First-principles data

Within DFT-r2SCAN, K4CdSb2 (space group R-3m) (remark: doubtful) is found to have a m_h* (harmonic average over directions) of 1.589 m₀.
Within PET-OMAD-S (machine-learned potential), cubic ReO3 (-1.5% [110] uniaxial strain) is found to have a strain energy of 2.241 meV/atom and a uniaxial stress (tension positive) of -3.620 GPa.
Sr2BiSbO6 (space group P2_1/c) was studied in DFT-r2SCAN, where its DOS effective mass of electrons m_de equals 0.48 m₀, its electron effective mass in the lightest direction equals 0.40 m₀, its m*_e along the heaviest axis equals 0.57 m₀, its splitting between the lowest and next conduction bands at the conduction band minimum equals 0.11 eV, its m*_DOS,h equals 2.56 m₀ and its minimum eigenvalue of the hole effective-mass tensor equals 0.80 m₀.
Within DFT-r2SCAN, NaAlGe2O6 (space group P21) is found to have an E_f of -2.21 eV/atom.
Within r2SCAN+rVV10, NaBP2O7 (space group Pcca) is found to have a frequency of the lowest Γ-point optical mode of 43 1/cm and a maximum phonon frequency ω_max at Γ (with NAC) of 1324 1/cm.
Within DFT (LDA), LaLuO3 (space group P3m1) (biaxially strained by -2.4% in the (0001) plane, cell otherwise fixed) is found to have a calculated minimum direct band gap of 4.269 eV. As measured, LaLuO3 (Pnma) has an optical gap of 5.6 eV (at an unstated temperature, on a single crystal).
Mg3Pd2AuH3 (space group Pmmm) was studied in DFT-PBE, where its E_f equals -0.41 eV/atom.
ZnSiN2 (space group P3m1) was studied in DFT-PBEsol, where its K_0 equals 186 GPa.
Within r2SCAN+rVV10, Ba2BiBrCl6 (space group Immm) is found to have a crystal density of 4.59 g/cm³ and a cohesive energy per atom of 3.79 eV/atom.
Within DFT-PBEsol, Ta2GeSi3 (space group P4mm) is found to have a ρλ figure of merit for basal-plane transport of 12.01 10⁻¹⁶ Ω m², a ρ_0 × λ (∥ c) of 16.51 10⁻¹⁶ Ω m², a polycrystalline Poisson's ratio ν (Hill average) of 0.196, a polycrystalline longitudinal sound velocity of 6.184 km s⁻¹, a transverse sound velocity v_t of the polycrystalline aggregate of 3.803 km s⁻¹ and a θ_D from the mean sound velocity of 509.3 K.
Within DFT-PBE, t-HfO2 is found to have a ⟨ε_∞⟩ of 5.024, a polarization-averaged long-wavelength refractive index of 2.241 and a signed birefringence (n_ε − n_ω) of -0.119. In experiments on HfO2 (phase not stated), the electronic permittivity is 4 (from refractive index squared) and the refractive index is 2.08 (at 480 nm).
Within DFT-PBEsol, MgZnSe2 (space group R3m) (remark: without LO-TO splitting) is found to have an ω_max(Γ) of 294 1/cm.
Within DFT-r2SCAN, LiSbO3 (space group R-3) is found to have a crystal density of 5.19 g/cm³, a formation energy ΔE_cp relative to the most competing phases of 30 meV/atom and a cohesive energy per atom of 4.35 eV/atom.
Within vdW-DF3-opt2, LiMoN2H (space group P3m1) is found to have a mean atomic volume of 9.6 Å³ per atom.
CoTi3 (space group P4/mmm) was studied in vdW-DF-C09 (remark: doubtful: the smearing may have much effect on the result), where its total magnetic moment per atom equals 0.00 μB per atom.
Within DFT-HSE06, RbAuBrCl2 (space group P4/m) is found to have a calculated lowest direct bandgap of 0.35 eV.